NaBiCu$_{2}$O$_{4}$ [Cmcm, #63]
functional: r2SCAN meta-GGA
net spin moment: 0.00 μB/atom

InAlN$_{2}$ [R$\bar{3}$m, #166]
functional: PW91
volume: 10.7 Å³ per atom

dibismuth tritelluride [C2/m, #12]
functional: r2SCAN+D4
net spin moment: 0.00 μB/atom

chalcopyrite silver indium disulfide [I$\bar{4}$2d, #122], -2% equibiaxial strain in (110)
functional: r2SCAN meta-GGA
frequency of the lowest Γ-point optical mode (negative values denote imaginary frequencies): 27.58 cm⁻¹

Th2N2Te [P-3m1], compare: structure
functional: DFT-LDA
LDA equilibrium volume: 20.92 Å³ per atom
LDA formation energy: -1.933 eV/atom
experiment: Th2N2Te (I4/mmm): volume = 21.81 Å³/atom (diffraction)

GaAlWO$_{6}$ [P$\bar{4}$2$_{1}$m, #113]
functional: PBE0@PBE
calculated energy band gap: 3.88 eV

tetragonal perovskite lead(II) titanate, -2% equibiaxial strain in (001)
functional: GGA-PBEsol
Hill shear modulus: 41.12 GPa
Hill Young's modulus E$_{H}$: 104.2 GPa
C$_{11}$: 220.4 GPa
C$_{12}$: 106.9 GPa
C$_{13}$: 69.18 GPa
C$_{33}$: 46.96 GPa
experiment: unstrained PbTiO3 (P4mm): Young's modulus = 81 GPa (298 K), C13 = 77 GPa (single crystal, Brillouin scattering), C33 = 70 GPa (single crystal, Brillouin scattering); unstrained PbTiO3 (perovskite, P4mm): C11 = 235 GPa (300 K, Brillouin scattering); unstrained PbTiO3 (tetragonal, P4mm): C12 = 90 GPa

Li$_{2}$CaSnS$_{4}$ [I$\bar{4}$2m, #121]
functional: r2SCAN meta-GGA
decomposition energy (negative if stable): 40 meV/atom

Li$_{2}$NiO$_{3}$ [C2/m, #12]
functional: a learned potential, at 300 K with vibrations, on a structure that the potential relaxed and DFT didn't
vibrationally corrected equilibrium volume at 300 K (machine learning interatomic potential): 8.01 Å³ per atom

B$_{4}$C$_{3}$ [R$\bar{3}$m, #166]
functional: revPBE
volume: 6.5 Å³ per atom

NbNiGa [F$\bar{4}$3m, #216]
functional: GGA-PBE
net spin moment: 0.00 μB/atom

Hg$_{2}$Zn$_{2}$(SO$_{4}$)$_{3}$ [C2, #5]
functional: HSE06 hybrid DFT
calculated energy band gap: 4.54 eV